At the DFT-r2SCAN level, orthorhombic MgNiGa4 (space group Cmcm, No. 63) shows a n(Ni 3d) per atom summed over filled states of 8.9, an occupied Ni 3d band center relative to the Fermi level of -2.31 eV, a n(Ga 4s) per atom summed over filled states of 1.2, an occupied Ga 4s band center relative to the Fermi level of -6.46 eV, a n(Ga 4p) per atom summed over filled states of 2.3 and an occupied Ga 4p band center relative to the Fermi level of -3.98 eV.
At the r²SCAN+rVV10 level, C8H12F6N4O6S2Zn (space group P-1) shows a n(F 2p) per atom summed over filled states of 5.1 and an occupied F 2p band center relative to the valence band maximum of -6.32 eV.
According to r²SCAN+rVV10 with HSE06 band edges, SrTiO3(100)/Cu2CdSnS4(001) has a VBO (SrTiO3 relative to Cu2CdSnS4) of -1.46 eV and a CBO (SrTiO3 relative to Cu2CdSnS4) of 0.810 eV.
According to r²SCAN+rVV10, LiInTe2 (space group Pna21) has a calculated band-gap energy of 1.98 eV. Measurements on LiInTe2 (tetragonal, I-42d) find a band gap of 1.5 eV (direct).
According to PBE0, delta-GaSe has a calculated minimum direct energy gap of 2.507 eV. As measured, GaSe (P63mc) has a band gap of 2.3 eV (film, 3 layers, 77 K, scanning tunnelling spectroscopy).
According to DFT-HSE06, monoclinic TbS2 (space group P21/c, No. 14) has an undoped Seebeck coefficient at 600 K in the density-of-states scattering model of -755 uV/K and an undoped Seebeck coefficient at 900 K in the density-of-states scattering model of -496 uV/K.
According to DFT-r2SCAN, cubic Sc4MgRh (space group F-43m, No. 216) has a mean Bader effective charge QB of Sc of 1.03 e, a mean Bader effective charge QB of Mg of -0.63 e and a mean Bader effective charge QB of Rh of -3.01 e.
At the r²SCAN+U shifted to the HSE06 gap level, Sr2Fe2F10·H2O (space group Cmce) shows a refractive index extrapolated to infinite wavelength of 1.52, an electronic contribution to the dielectric constant of 2.32, a real part of the complex refractive index at 589 nm of 1.54, a Δn (long-wavelength limit) of 0.026, a Δn(589 nm) of 0.028 and a V-number of 51.